DFT results

r2SCAN+rVV10 run on BaAs2F8 [No. 12] finished: in-plane electron effective mass = 1.7 mₑ, density of states effective mass for electrons = 3.2 mₑ, effective conduction band density of states (300 K) = 1.4e+20 cm^-3, energy separation between the two lowest conduction bands = 0.83 eV, hole effective mass = 4.1 mₑ, m_h* (∥ layers) = 3.5 mₑ
r2SCAN+rVV10 run on C3H5LiO4 [No. 14] finished: in-plane electron effective mass = 11 mₑ, density of states effective mass for electrons = 9.3 mₑ, effective conduction band density of states (300 K) = 7.1e+20 cm^-3, energy separation between the two lowest conduction bands = 0.00 eV, hole effective mass = 4.4 mₑ, m_h* (∥ layers) = 8.0 mₑ
r2SCAN+rVV10 run on C9H4Ag2N2O3 [No. 15] finished: in-plane electron effective mass = 0.70 mₑ, density of states effective mass for electrons = 1.8 mₑ, effective conduction band density of states (300 K) = 6.3e+19 cm^-3, energy separation between the two lowest conduction bands = 0.59 eV, hole effective mass = 3.0 mₑ, m_h* (∥ layers) = 2.1 mₑ
r2SCAN+rVV10 run on C6H6CdN4O4 [No. 2] finished: in-plane electron effective mass = 5.0 mₑ, density of states effective mass for electrons = 6.9 mₑ, effective conduction band density of states (300 K) = 4.5e+20 cm^-3, energy separation between the two lowest conduction bands = 0.10 eV, hole effective mass = 6.8 mₑ, m_h* (∥ layers) = 5.3 mₑ
r2SCAN run on CsHP2O6 [No. 2] finished: in-plane electron effective mass = 0.53 mₑ, density of states effective mass for electrons = 0.53 mₑ, effective conduction band density of states (300 K) = 9.6e+18 cm^-3, energy separation between the two lowest conduction bands = 1.63 eV, hole effective mass = 44 mₑ, hole density-of-states effective mass = 23 mₑ
r2SCAN+rVV10 run on Ge3As2P [No. 12] finished: in-plane electron effective mass = 0.25 mₑ, density of states effective mass for electrons = 0.41 mₑ, effective conduction band density of states (300 K) = 6.7e+18 cm^-3, energy separation between the two lowest conduction bands = 0.14 eV, hole effective mass = 0.40 mₑ, m_h* (∥ layers) = 0.59 mₑ
r2SCAN+rVV10 run on BiICl2 [C2/m] finished: in-plane electron effective mass = 0.56 mₑ, density of states effective mass for electrons = 0.84 mₑ, effective conduction band density of states (300 K) = 1.9e+19 cm^-3, energy separation between the two lowest conduction bands = 0.40 eV, hole effective mass = 1.6 mₑ, m_h* (∥ layers) = 1.7 mₑ
r2SCAN+U+rVV10 run on Ni2CoCl6 [No. 12] finished: in-plane electron effective mass = 22 mₑ, density of states effective mass for electrons = 21 mₑ, effective conduction band density of states (300 K) = 2.4e+21 cm^-3, energy difference from the first conduction band to the next with the same spin = 0.00 eV, hole effective mass = 2.9 mₑ, m_h* (∥ layers) = 1.9 mₑ
r2SCAN+rVV10 run on Mg(O2)F2 [No. 12] finished: in-plane electron effective mass = 3.3 mₑ, density of states effective mass for electrons = 7.6 mₑ, effective conduction band density of states (300 K) = 5.2e+20 cm^-3, energy difference from the first conduction band to the next with the same spin = 0.40 eV, hole effective mass = 7.7 mₑ, m_h* (∥ layers) = 5.1 mₑ
r2SCAN+U+rVV10 run on BaMnGe2Cl8 [No. 2] finished: in-plane electron effective mass = 0.66 mₑ, density of states effective mass for electrons = 1.1 mₑ, effective conduction band density of states (300 K) = 2.9e+19 cm^-3, energy difference from the first conduction band to the next with the same spin = 0.15 eV, energy offset to the CBM of the other spin channel = 0.08 eV, hole effective mass = 7.2 mₑ
r2SCAN+rVV10 run on SbOF3 [No. 14] finished: in-plane electron effective mass = 0.59 mₑ, density of states effective mass for electrons = 0.63 mₑ, effective conduction band density of states (300 K) = 1.3e+19 cm^-3, energy separation between the two lowest conduction bands = 1.58 eV, hole effective mass = 25 mₑ, m_h* (∥ layers) = 21 mₑ
r2SCAN+rVV10 run on Tl6Se2S [No. 12] finished: in-plane electron effective mass = 0.30 mₑ, density of states effective mass for electrons = 0.59 mₑ, effective conduction band density of states (300 K) = 1.1e+19 cm^-3, energy separation between the two lowest conduction bands = 0.41 eV, hole effective mass = 0.46 mₑ, m_h* (∥ layers) = 0.50 mₑ
r2SCAN+rVV10 run on TaOI2 [C2/m] finished: in-plane electron effective mass = 0.63 mₑ, density of states effective mass for electrons = 1.1 mₑ, effective conduction band density of states (300 K) = 2.9e+19 cm^-3, energy separation between the two lowest conduction bands = 0.39 eV, hole effective mass = 1.8 mₑ, m_h* (∥ layers) = 1.6 mₑ
r2SCAN+U+rVV10 run on Mn2Br3F [No. 12] finished: in-plane electron effective mass = 1.5 mₑ, density of states effective mass for electrons = 5.5 mₑ, effective conduction band density of states (300 K) = 3.2e+20 cm^-3, energy difference from the first conduction band to the next with the same spin = 0.26 eV, hole effective mass = 1.4 mₑ, m_h* (∥ layers) = 0.95 mₑ
r2SCAN+rVV10 run on C18H18AuN6NaO2S6 [No. 2] finished: in-plane electron effective mass = 7.1 mₑ, density of states effective mass for electrons = 11 mₑ, effective conduction band density of states (300 K) = 8.8e+20 cm^-3, energy separation between the two lowest conduction bands = 0.04 eV, hole effective mass = 1.6 mₑ, m_h* (∥ layers) = 1.1 mₑ
r2SCAN+rVV10 run on TbTeI [Pmmn] finished: in-plane electron effective mass = 0.63 mₑ, density of states effective mass for electrons = 1.5 mₑ, effective conduction band density of states (300 K) = 4.6e+19 cm^-3, energy separation between the two lowest conduction bands = 0.00 eV, hole effective mass = 0.54 mₑ, m_h* (∥ layers) = 0.36 mₑ
r2SCAN+rVV10 run on struvite-type TlMgAsO4·6H2O finished: in-plane electron effective mass = 1.2 mₑ, density of states effective mass for electrons = 1.7 mₑ, effective conduction band density of states (300 K) = 5.4e+19 cm^-3, energy separation between the two lowest conduction bands = 0.22 eV, hole effective mass = 9.5 mₑ, m_h* (∥ layers) = 7.1 mₑ
r2SCAN+rVV10 run on C6H12CaO12S2 [No. 2] finished: in-plane electron effective mass = 12 mₑ, density of states effective mass for electrons = 6.4 mₑ, effective conduction band density of states (300 K) = 4e+20 cm^-3, energy separation between the two lowest conduction bands = 0.03 eV, hole effective mass = 12 mₑ, m_h* (∥ layers) = 7.7 mₑ
r2SCAN+rVV10 run on ordered Sn0.5Ge0.5Te [No. 62] finished: in-plane electron effective mass = 0.57 mₑ, density of states effective mass for electrons = 0.75 mₑ, effective conduction band density of states (300 K) = 1.6e+19 cm^-3, energy separation between the two lowest conduction bands = 0.33 eV, hole effective mass = 0.59 mₑ, m_h* (∥ layers) = 0.76 mₑ
r2SCAN+rVV10 run on TaMoS4 [No. 6] finished: in-plane electron effective mass = 0.68 mₑ, density of states effective mass for electrons = 2.6 mₑ, effective conduction band density of states (300 K) = 1e+20 cm^-3, energy difference from the first conduction band to the next with the same spin = 1.72 eV, hole effective mass = 1.2 mₑ, m_h* (∥ layers) = 0.81 mₑ
r2SCAN+rVV10 run on CrPaTe4 [C2/m] finished: in-plane electron effective mass = 9.2 mₑ, density of states effective mass for electrons = 14 mₑ, effective conduction band density of states (300 K) = 1.3e+21 cm^-3, energy difference from the first conduction band to the next with the same spin = 0.00 eV, hole effective mass = 1.2 mₑ, m_h* (∥ layers) = 1.5 mₑ
r2SCAN+rVV10 run on β-SnSe [Cmcm] finished: in-plane electron effective mass = 0.99 mₑ, density of states effective mass for electrons = 0.45 mₑ, effective conduction band density of states (300 K) = 7.5e+18 cm^-3, energy separation between the two lowest conduction bands = 2.53 eV, hole effective mass = 0.12 mₑ, m_h* (∥ layers) = 0.087 mₑ [lab value: SnSe (Pnma): hole mass = 0.35 m_e (photoemission)]
r2SCAN+U+rVV10 run on Mn3Sb5O9I3 [No. 2] finished: in-plane electron effective mass = 1.4 mₑ, density of states effective mass for electrons = 3.7 mₑ, effective conduction band density of states (300 K) = 1.8e+20 cm^-3, energy difference from the first conduction band to the next with the same spin = 0.24 eV, hole effective mass = 5.8 mₑ, m_h* (∥ layers) = 5.8 mₑ
r2SCAN+rVV10 run on MnSb4SeS6 [No. 12] finished: in-plane electron effective mass = 0.17 mₑ, density of states effective mass for electrons = 0.25 mₑ, effective conduction band density of states (300 K) = 3.1e+18 cm^-3, energy difference from the first conduction band to the next with the same spin = 0.24 eV, hole effective mass = 0.77 mₑ, m_h* (∥ layers) = 0.68 mₑ